6H perovskite NaBa₃Os₂O₉, 189Os Mössbauer parameters | r2SCAN meta-GGA | Os Mössbauer isomer shift with respect to the ¹⁸⁹Ir source: -0.85 mm/s
(11-20)-oriented trigonal KNaGe₂As₂ surface (space group P3m1, No. 156), 5.7 Å film | LAK | surface electron affinity (EA): 2.45 eV
tetragonal MgHfCuIn (space group P4mm, No. 99) | r2SCAN meta-GGA (remark: metallic, and in good metals electrons carry most of the heat) | K/μ: 2.06 | longitudinal sound velocity vL: 3.87 km/s | S-wave velocity VS: 2.10 km/s | mean sound velocity vm: 2.35 km/s | θ_Debye: 263 K | amorphous limit of the lattice thermal conductivity: 0.64 W/(m·K)
hexagonal Mg₆CuGa₂ (space group P-62m, No. 189), V_Ga⁰, 27-atom cell, from the pure elements | DFT-LDA (remark: doubtful) | formation energy E_f: 0.89 eV
Nb3Au (space group Pm-3n) | r2SCAN meta-GGA | density of states at the Fermi level: 1.39 per eV per atom
tetragonal Hf₂Pt₉In (space group P4/mmm, No. 123) | r2SCAN meta-GGA | absorptive part of the interband relative permittivity at 0.5 eV: 26 | absorptive part of the interband relative permittivity at 0.75 eV: 25 | absorptive part of the interband relative permittivity at 1 eV: 22 | absorptive part of the interband relative permittivity at 1.25 eV: 21 | absorptive part of the interband relative permittivity at 1.5 eV: 25 | absorptive part of the interband relative permittivity at 2 eV: 40
monoclinic MgAl₃GeN₅ (space group P2₁, No. 4) | r2SCAN meta-GGA | formation energy per atom: -1.26 eV/atom
AlCo3Pt2 (space group P2/m) | r2SCAN meta-GGA (remark: doubtful: the cell isn't fully relaxed) | density of states within about 0.2 eV of the Fermi energy: 0.773 states/eV per atom | spin polarization near the Fermi level: -59.52 % | largest local spin magnetic moment μ_spin: 1.986 μB
PdSiSe3 (space group C2/m) | r2SCAN + spin-orbit coupling (remark: The undoped crystal's own electrons and holes change the coefficient by 10 μV/K or more up to 10¹⁸ per cm³ at 900 K, and the second set's often at heavier doping and lower temperature too. Those values hang on the gap, and on giving electrons and holes the same relaxation time. r2SCAN usually makes a gap too narrow) | S (undoped, 600 K): -649 uV/K | S (undoped, 900 K): -464 uV/K
Fm-3m Li2O(111) on P-3m1 CaCd2Sb2(0001) | r2SCAN+rVV10 | W_sep: 0.517 J m-2 | smallest cross-interface atomic separation: 2.35 Å | interface dipole potential: -1.63 eV
interface between TaRu and ZnO(10-10) | r2SCAN with HSE06 band edges (remark: this method failed its lab check) | Schottky barrier height for electrons: -0.31 eV | Schottky barrier height for holes: 2.81 eV
MnTa2S6 (space group C2/m) | r2SCAN meta-GGA (remark: With all its spins parallel, the crystal lies 29 meV per spin above this order in r2SCAN+rVV10, which is far less than in the model. So its spins don't follow the model, and none of these values can be relied on) | TCW: -422 K
BaSrGe2 (space group Pmc21) | r2SCAN meta-GGA | density of states at the Fermi level: 0.24 per eV per atom
W3NiP4 (space group Pm) | r2SCAN meta-GGA | total DOS at the Fermi energy calculated with SOC: 0.56 per eV per atom | atomization energy per atom with SOC: 5.46 eV/atom
antiperovskite Ti3InC (space group Pm-3m) | r2SCAN meta-GGA | 300 K resistivity of 8-nm-wide square nanowires from r2SCAN, corrected for spin-orbit interaction where applicable: 65.6 uOhm cm | Drude momentum relaxation time of electrons at room temperature in r2SCAN, with any spin-orbit coupling correction included: 13.6 fs | phonon contribution to the resistivity at 77 K from Ziman's formula with the r2SCAN functional and any spin-orbit coupling (SOC) correction: 5.24 uOhm cm | r²SCAN intraband plasma frequency with spin-orbit coupling correction, if any: 2.88 eV | d ln ρe-ph/dT at room temperature (r2SCAN, SOC-corrected where applicable): 0.389 % per K | resistivity anisotropy ρ_max/ρ_min: 1.00
rhombohedral BaPd₂In (space group R-3m, No. 166) | r2SCAN meta-GGA | formation energy per atom: -0.69 eV/atom
rhombohedral TlScF₆ (space group R-3, No. 148), at 20 GPa | r2SCAN meta-GGA (remark: without LO-TO splitting) | maximum zone-center phonon frequency (no LO-TO splitting): 629 cm⁻¹
cubic Ti₂Ir (space group Fd-3m, No. 227), +1.2% biaxial strain in the (111) plane | r2SCAN meta-GGA | cell length a: 11.68 Å | D_calc: 9.608 g/cm³ | mean NN distance: 2.582 Å | distance from iridium to the closest atom in its first coordination shell: 2.563 Å | longest Ir–X distance (X = first-shell neighbor): 2.620 Å | out-of-plane strain ε⊥ for the (111) orientation: -1.436 %
orthorhombic SrPd₃Ge (space group Imma, No. 74) | r2SCAN meta-GGA | elastic Debye temperature θD: 247.2 K
rhombohedral NaYbSe₂ (space group R-3m, No. 166) | HSE06 hybrid DFT | calculated bandgap energy: 1.50 eV [experiment: band gap = 1.9 eV (optical absorption)]
tetragonal Sr₂Pd₄AuGe₃ (space group P-4m2, No. 115) | r2SCAN meta-GGA | electric field gradient Vzz at Sr: 0.97 ×10²¹ V/m² | Sr-site field-gradient asymmetry parameter: 0.25 | magnitude of the Sr quadrupole coupling constant: 7.17 MHz | highest-frequency Sr NQR line: 1.19 MHz
(001)-oriented tetragonal LaMnCuGe₂ surface (space group I-4m2, No. 119), terminated by half a plane of La, with Ge beneath | r2SCAN meta-GGA | surface energy γ: 1.27 J m-2
tetragonal Cs₅P₅Se₁₂ (space group P-4, No. 81) | r2SCAN meta-GGA | cell length a: 14.173 Å | lattice parameter c: 7.633 Å [experiment: a = 13.968, c = 7.546 Å (292 K, diffraction)]
rhombohedral LuCoH₆ (space group R-3m, No. 166) | DFT (PBEsol) | static dielectric constant ε0: 44.7
Ba8Bi4OF2 (space group I4/mmm), (001) surface, ending in Ba over Bi, from the bulk band edges | HSE06 hybrid DFT | surface electron affinity (EA): 1.84 eV
tetragonal CuIn₂AsS₂ (space group I-4m2, No. 119) | DFT (PBEsol) (remark: doubtful) | average κL at room temperature: 6.209 W/(m·K) | c-axis lattice thermal conductivity at room temperature: 4.303 W/(m·K) | directionally averaged lattice thermal conductivity at room temperature without isotope scattering: 6.224 W/(m·K)
tetragonal Sc₂NiRh₅B₂ (space group P4/mbm, No. 127) | r2SCAN meta-GGA | ωp: 3.19 eV | rms electron group velocity at EF: 3.33 ×10⁵ m/s | product of resistivity and mean free path: 18.2 ×10⁻¹⁶ Ω m² | smallest principal plasma frequency: 2.35 eV | maximum plasma frequency: 4.40 eV | ρλ along the most favorable axis: 10.1 ×10⁻¹⁶ Ω m²
tetragonal YAu₅ (space group P4/mmm, No. 123) | DFT (PBEsol) | formation energy per atom: -0.40 eV/atom
tetragonal LuBi₂O₄Cl (space group P4/mmm, No. 123) | HSEsol | calculated min. direct gap: 2.570 eV
RbBr2Cl (space group R3m) | HSE06 hybrid DFT | calculated bandgap energy: 3.19 eV
monoclinic Ge₂OF₅ (space group C2/m, No. 12), CB electrons | r2SCAN + spin-orbit coupling | maximum power factor per unit relaxation time (PF/τ) at room temperature: 3.2 ×10¹⁰ W/(m K² s) | maximum power factor per unit relaxation time (PF/τ) at 600 K: 8.8 ×10¹⁰ W/(m K² s) | maximum power factor per unit relaxation time (PF/τ) at 900 K: 15 ×10¹⁰ W/(m K² s)
rhombohedral MnCr₂SnO₆ (space group R3, No. 146), at 300 K | r2SCAN+U | median mean free path of heat carriers: 120 nm | median speed of heat-carrying phonons: 3.7 km/s | thermal-conductivity-weighted median phonon lifetime: 26 ps